First-principles data

compound	space group	functional	estimated Stokes shift for trivalent cerium [eV]	estimated FWHM of each of the two Ce³⁺ emission bands at 300 K [meV]
Li₂SrSiO₄	I-42m	an estimate of Ce³⁺'s light (r²SCAN+U ΔSCF and a learned potential's force constants)	0.17	174
tetragonal BaO₂	I4/mmm	an estimate of Ce³⁺'s light (r²SCAN+U ΔSCF and a learned potential's force constants)	0.26	211
Gd2O3	Ia-3	an estimate of Ce³⁺'s light (r²SCAN+U ΔSCF and a learned potential's force constants)	0.52	311
La3Sc2Al3O12	Ia-3d	an estimate of Ce³⁺'s light (r²SCAN+U ΔSCF and a learned potential's force constants)	0.38	271